PET-OMAD-S (machine-learned potential) predicts that Ti4NiPt3Ge4 (P-43m) has a linear CTE α_avg (300 K) of 8.023 ppm/°C, a Grüneisen parameter at 300 K of 1.633, a constant-pressure heat capacity (Cp) at 300 K of 279.5 J/(mol K) and a S(298.15 K) of 356.6 J/(mol K).
PET-OMAD-S (machine-learned potential) gives rock-salt LaP (Fm-3m) a linear CTE α_avg (300 K) of 16.39 ppm/°C, a Grüneisen parameter at 300 K of 2.285, a constant-pressure heat capacity (Cp) at 300 K of 49.52 J/(mol K) and a S(298.15 K) of 77.02 J/(mol K). Measurements on it find a heat capacity of 44.36 J/(mol K) (single crystal, 300 K, relaxation calorimetry).
PET-OMAD-S (machine-learned potential) predicts that CaCd2C3N6 (C2/m) has a linear CTE α_avg (300 K) of 10.14 ppm/°C, a Grüneisen parameter at 300 K of 1.077, a constant-pressure heat capacity (Cp) at 300 K of 212.2 J/(mol K) and a S(298.15 K) of 248.5 J/(mol K).
PBEsol gives B2 YZn (Pm-3m) a linear CTE α_avg (300 K) of 12.15 ppm/°C, a Grüneisen parameter at 300 K of 1.271, a constant-pressure heat capacity (Cp) at 300 K of 50.64 J/(mol K) and a S(298.15 K) of 84.08 J/(mol K).
PBEsol predicts that Ti2IrRhSb2 (P-4m2) has a linear CTE α_avg (300 K) of 6.771 ppm/°C, a Grüneisen parameter at 300 K of 1.635, a constant-pressure heat capacity (Cp) at 300 K of 140.70 J/(mol K) and a S(298.15 K) of 184.38 J/(mol K).
PBEsol predicts that vanadium(II) sulfide (VS) (P-6m2) has a linear CTE α_avg (300 K) of 8.101 ppm/°C, a Grüneisen parameter at 300 K of 1.624, a constant-pressure heat capacity (Cp) at 300 K of 43.04 J/(mol K) and a S(298.15 K) of 38.62 J/(mol K). In experiments on VS (B8, P63/mmc), the standard entropy is 60.7 J/(mol K) (298 K).
PBEsol gives Co3PtSi8 (Pm-3m) a linear CTE α_avg (300 K) of 8.482 ppm/°C, a Grüneisen parameter at 300 K of 1.707, a constant-pressure heat capacity (Cp) at 300 K of 261.2 J/(mol K) and a S(298.15 K) of 264.1 J/(mol K).
PET-OMAD-S (machine-learned potential) predicts that Hf3ZrC4 (Pm-3m) has a linear CTE α_avg (300 K) of 6.201 ppm/°C, a Grüneisen parameter at 300 K of 1.615, a constant-pressure heat capacity (Cp) at 300 K of 154.48 J/(mol K) and a S(298.15 K) of 159.36 J/(mol K).